Simulation summary

indium oxide (In2O3) [P6_3/mmc, No. 194]; LDA; mean atomic volume 13.0 Å3/atom [experiment: In2O3 (R-3c): volume 12.61 Å³/atom (diffraction)]
vaterite-type gadolinium borate [C2/c, No. 15]; r²SCAN; mean atomic volume 11.3 Å3/atom [experiment: volume 11.34 Å³/atom (293 K, diffraction)]